Computed values

Task: estimate the r²SCAN+rVV10 result for Pt₃Cr (P6₃/mmc).
Answer: density of states within about 0.4 eV of the Fermi level 1.067 states/eV per atom, spin polarisation near the Fermi level 48.24 % and largest spin moment on one atom 3.156 μB
Experiment gives Pt3Cr (Pm-3m) an ordered moment of 2.22 μB (for Cr, 300 K, ordered alloy).

Q: What does HSE give for PtSnNbS₆ (P3m1) (+1.12% shear, axes [11̄00] and [112̄0])?
A: The density of states within about 0.2 eV of the Fermi level is 0.182 states/eV per atom.

Task: estimate the r²SCAN+rVV10 result for Fm-3m LaS(100) on F-43m CdS(100) (remark: this method failed a lab check: work of separation).
Answer: work of separation 1.51 J/m²

Task: estimate the r²SCAN+rVV10 on a learned potential's paths result for Ag migration by the vacancy mechanism in Ag2MgSiTe4 (I-42m) (charge: 1, path: the easiest that leads in all three directions).
Answer: migration barrier in all three directions 0.70 eV

Task: estimate the r²SCAN result for RuZrBa₃O₇ (I4mm).
Answer: elastic constant (C11) 240 GPa, elastic constant (C12) 55.0 GPa, elastic constant (C13) 78.3 GPa, elastic constant (C33) 222 GPa, elastic constant (C44) 51.8 GPa and elastic constant (C66) 72.0 GPa

Task: estimate the HSE06+SOC result for holes in Ba2Ta2O7 (C2/m).
Answer: highest power factor over relaxation time (300 K) 10 ×10¹⁰ W/(m K² s), highest power factor over relaxation time (600 K) 13 ×10¹⁰ W/(m K² s) and highest power factor over relaxation time (900 K) 13 ×10¹⁰ W/(m K² s)

Task: estimate the r²SCAN result for the Hᵢ–V_{Hf} pair in HfO₂ (Pca2₁) (remark: v_Hf–H_i(-5) may not be converged).
Answer: transition level above valence band (-3/-5) 4.36 eV

Task: estimate the r²SCAN with HSE06's shift result for glassy Zn₀.₅₅Sn₀.₂₇In₀.₁₂Ga₀.₀₆O₁.₃₆ (remark: a learned potential made the glass).
Answer: refractive index at 633 nm 2.082

Q: What does r²SCAN give for ZnWN2 (P63/mmc)?
A: The energy above hull is 35 meV/atom, the cohesive energy is 5.17 eV/atom, the density is 11.71 g/cm³ and the formation energy with spin-orbit coupling is -0.396 eV/atom.

Q: What does r²SCAN+rVV10 give for AlMgAg₂Te₄ (I4̄)?
A: The states at the Fermi level per eV per atom of its element (Ag 4d) is 0.52, the states at the Fermi level per eV per atom of its element (Al 3p) is 0.053, the states at the Fermi level per eV per atom of its element (Te 5s) is 0.008 and the states at the Fermi level per eV per atom of its element (Te 5p) is 1.38.

Q: What does r²SCAN give for Sn₄Li₅Na₂ (R3̄m)?
A: The wavelength (dip in reflectance) is 620 nm and the reflectance (dip in reflectance) is 34 %.

Task: estimate the HSE result for Ba on Zr's site in monoclinic ZrO2 (P21/c) (remark: the host may rearrange around Ba_Zr(+1); a lower state of Ba_Zr(+1) may be missing).
Answer: net spin moment (charge +1) 1 μB

Task: estimate the r²SCAN result for SnTlLiF₄ (P2₁/m).
Answer: energy above hull 64 meV/atom, cohesive energy 3.93 eV/atom, density 5.67 g/cm³ and formation energy with spin-orbit coupling -2.410 eV/atom

Q: What does HSE give for VScO₃ (R3̄) (remark: the magnetic order is undecided)?
A: The largest atomic moment is 1.55 μB, the magnetisation is 0.00 T and the lead of parallel spins over the best other order is -1 meV per magnetic atom.

Q: What does r²SCAN+rVV10 give for Pt3Sn(111) on TiO2(001) (anatase structure)?
A: The spacing is 2.28 Å.

Q: What does r²SCAN give for Sn₆Au₂Pd (C2/m)?
A: The electrons per atom (filled shells, Sn 5p) is 2.5 and the band centre from the Fermi level (filled shells, Sn 5p) is -3.38 eV.

Q: What does r²SCAN give for HgAg₂Rb₃F₉ (P3̄m1)?
A: The net moment is 0.00 μB per atom.

Task: estimate the r²SCAN result for SnPd₆Sb₂ (P6̄2m).
Answer: shear modulus 36.6 GPa, Young's modulus 101 GPa, Poisson ratio 0.38, density 10.7 g/cm³, hydrostatic bulk modulus 135 GPa and universal anisotropy index 0.35

Q: What does r²SCAN give for PtRh₆Mo₂ (Fmmm)?
A: The energy of formation is -0.18 eV per atom.

Task: estimate the HSE result for SrCmIO₆ (P3̄1c).
Answer: calculated least direct gap 3.75 eV and calculated band gap with spin-orbit coupling 3.24 eV

Q: What does HSE06+SOC give for electron transport in HfLa₂N₂S₂ (I4/mmm)?
A: The highest power factor over relaxation time (300 K) is 8.0 ×10¹⁰ W/(m K² s), the highest power factor over relaxation time (600 K) is 22 ×10¹⁰ W/(m K² s) and the highest power factor over relaxation time (900 K) is 37 ×10¹⁰ W/(m K² s).

Q: What does GGA-PBEsol give for MgHgSe₂ (Pmc2₁) ((001) biaxial strain, ε_∥ = +3.6%, ε_⊥ = 0)?
A: The lowest optical phonon at the zone centre (negative if imaginary) is 24.19 cm⁻¹.

Q: What does r²SCAN give for AlAu₁₂Cu₃ (P4/mmm)?
A: The mean interband ε2 from 800 to 2500 nm is 30.

Task: estimate the r²SCAN result for BaAt₂O₇H₂ (C2/c).
Answer: electrons per atom (filled shells, Ba 5p) 5.9, band centre from the valence band top (filled shells, Ba 5p) -9.59 eV, electrons per atom (filled shells, At 6p) 2.1, band centre from the valence band top (filled shells, At 6p) -4.23 eV, electrons per atom (filled shells, O 2p) 5.0 and band centre from the valence band top (filled shells, O 2p) -1.75 eV

Q: What does r²SCAN give for Zn₂Ir₄TiHf (P4/mmm)?
A: The energy of formation is -0.80 eV per atom.

Task: estimate the PBEsol+DMFT at 600 K with a fixed double counting result for Co3Cu5 (R-3m) (double counting: fixed, bands: pbesol, kelvin: 600).
Answer: magnetic ions' share of the states at the poorer edge of the gap by DMFT, taken as 0 if there is no gap or a wide band sets it 0.00 %

Q: What does HSE give for C₁₂H₁₉NO₂ (Cc)?
A: The calculated least direct gap is 6.35 eV and the calculated band gap with spin-orbit coupling is 6.35 eV.

Task: estimate the r²SCAN result for Zr2CrSi2 (C2/m).
Answer: largest spin moment within a sphere 2.55 μB

Task: estimate the r²SCAN result for InRhSr₂Ba (P4/mmm).
Answer: bulk modulus 30 GPa

Q: What does r²SCAN give for high boracite (Mg₃B₇O₁₃Cl)?
A: The volume is 9.1 Å³ per atom.
Experimentally, it has a volume of 9.23 Å³/atom (diffraction).

Task: estimate the HSEsol result for TiRh (P4/mmm).
Answer: energy of formation -0.90 eV per atom
As measured, TiRh (phase not stated) has a formation enthalpy of -143 kJ/mol (calorimetry at 1400 K, high-temperature mixing calorimetry).

Task: estimate the r²SCAN+rVV10 result for a 2D slab of Mn₂GeBr₆ (C2/m) (1 ML).
Answer: cleavage energy 0.20 J/m²